DFT results

At the r2SCAN+rVV10 level, fluorite CdF2 (uniaxial strain ε = -1% along [001]) shows a calculated minimum vertical band gap of 4.187 eV. As measured, unstrained CdF2 (Fm-3m) has a smallest direct gap of 8.7 eV.
At the PBEsol level, the hexagonal Ba2Li2CS (11-20) surface [P-6m2] (6.2 Å thick) shows a calculated minimum vertical band gap of 0.354 eV.